Experimental results

composition, source, unit cell volume [Å³]
"Bi4Sr4Ca2Cu4O16 (tetragonal, I4/mmm, Z = 1, ceramic, tetragonal subcell, X-ray powder diffraction)", experimental, 447.7
"W2Ga5 (Hg5Mn2 type, tetragonal, P4/mbm, 14 atoms per cell, synthesised at 77 kbar)", experimental, 214.1
"CoRh2O4 (spinel, Fd-3m, Z = 8)", experimental, 613
"H14PtC5N2O5 (Pnma, Z = 4, 291 K, diffraction)", experimental, 932.4
"Na3YB2O6 (P21/c, 48 atoms per cell, diffraction)", experimental, 584.1
"C27H18Br2 (C2, Z = 2, 153 K, diffraction)", experimental, 1119
"U3H2OF12 (Cm, Z = 4, 100 K, diffraction)", experimental, 958.9
"C4H4ClO3 (P21/c, 48 atoms per cell, 150 K, diffraction)", experimental, 529.7
"K2MnCl6 (K2PtCl6 type, Fm-3m, 36 atoms per cell, X-ray powder diffraction)", experimental, 897.1
"LiNa2(NH2)3 (P42/m, Z = 4, powder diffraction)", experimental, 440
"RbBr (rock-salt, Fm-3m, 8 atoms per cell)", experimental, 322.1
"AuAl2 (face-centred cubic, Fm-3m, Z = 4)", experimental, 216